Simulation summary

zabuyelite (Li2CO3) (C2/c)
functional: BLYP
lattice parameter a: 8.385 Å
lattice constant b: 5.021 Å
c-axis lattice parameter: 6.431 Å
interaxial angle β: 114.16 °
expt.: a = 8.361, b = 4.977, c = 6.196 Å (298 K, neutron powder diffraction, on the paper's own axes)

HfNbO₄ (I4̄m2, tetragonal)
functional: SCAN
formation energy per atom: -3.2 eV atom⁻¹

RhBe (Pm-3m)
functional: r2SCAN meta-GGA
formation energy per atom: -0.6 eV atom⁻¹

Gd₃O(CO₃)₃(OH) (C2, monoclinic)
functional: PBEsol ΔSCF, scaled to measurement
estimated position of the lowest-energy 4f–5d absorption of trivalent cerium: 3.56 eV

Sr₂CdO₃ (Immm, orthorhombic)
functional: DFT (PBEsol)
bulk elastic modulus: 90 GPa

Rb₃K₂PuO₆ (C2/m, monoclinic)
functional: HSE06 hybrid DFT
computed minimum direct band gap: 3.54 eV

FeGeMoO6 (P42nm)
functional: r2SCAN+U
energy above the hull (EAH): 13 meV/atom
calculated density: 5.74 g/cm^3

EuMn2As2 (P-3m1)
functional: HSE06 hybrid DFT
computed minimum direct band gap: 1.34 eV